La2TeF4 (space group R-3m, no. 166), at a temperature of 600 K by DFT (r2SCAN) -> lattice contribution to the thermal conductivity parallel to a 1.6 W m-1 K-1, κph ∥ b 1.6 W m-1 K-1, κL along c 1.3 W m-1 K-1
BaCrP2O7 (space group P-1), at 600 K by r2SCAN+U -> lattice contribution to the thermal conductivity parallel to a 2.0 W m-1 K-1, κph ∥ b 0.70 W m-1 K-1, κL along c 1.1 W m-1 K-1
RhVO4 (space group Cmcm), at 600 K by DFT (r2SCAN) -> lattice contribution to the thermal conductivity parallel to a 13 W m-1 K-1, κph ∥ b 12 W m-1 K-1, κL along c 19 W m-1 K-1
LaPN2 (space group C2/c, no. 15), at a temperature of 600 K by DFT (r2SCAN) -> lattice contribution to the thermal conductivity parallel to a 2.4 W m-1 K-1, κph ∥ b 1.9 W m-1 K-1, κL along c 2.7 W m-1 K-1
lanthanum phosphate (LaPO4) (space group P6222, no. 180), at a temperature of 300 K by DFT (r2SCAN) -> lattice contribution to the thermal conductivity parallel to a 3.5 W m-1 K-1, κph ∥ b 3.5 W m-1 K-1, κL along c 6.0 W m-1 K-1; vs measured: LaPO4 (P21/c): thermal conductivity = 3.61 W/(m K) (polycrystal, 298 K, from thermal diffusivity)
CaMgF4 (space group C2/c, no. 15), at a temperature of 300 K by DFT (r2SCAN) -> phonon thermal conductivity 4.3 W m-1 K-1, phonon thermal conductivity of the isotopically pure crystal 4.3 W m-1 K-1, lattice thermal conductivity at a grain size of 100 nm 3.6 W m-1 K-1, thermal diffusivity α (lattice only) 1.5 mm²/s, volumetric heat capacity at constant volume 2.85 MJ/(m³ K), heat-capacity-weighted mean anharmonic linewidth relative to frequency (%) 3.1
calcite-type ScBO3 (space group R-3c), at 300 K by DFT (r2SCAN) -> phonon thermal conductivity 18 W m-1 K-1, phonon thermal conductivity of the isotopically pure crystal 18 W m-1 K-1, lattice thermal conductivity at a grain size of 100 nm 12 W m-1 K-1, thermal diffusivity α (lattice only) 6.9 mm²/s, volumetric heat capacity at constant volume 2.60 MJ/(m³ K), heat-capacity-weighted mean anharmonic linewidth relative to frequency (%) 1.1; vs measured: thermal conductivity = 23 W/(m K) (along c, 300 K, absolute steady-state longitudinal heat flow)
chromium(III) fluoride (CrF3) (space group R-3c, no. 167), at a temperature of 600 K by r2SCAN+U -> phonon thermal conductivity 9.0 W m-1 K-1, phonon thermal conductivity of the isotopically pure crystal 9.0 W m-1 K-1, lattice thermal conductivity at a grain size of 100 nm 7.2 W m-1 K-1, thermal diffusivity α (lattice only) 2.7 mm²/s, volumetric heat capacity at constant volume 3.35 MJ/(m³ K), heat-capacity-weighted mean anharmonic linewidth relative to frequency (%) 2.8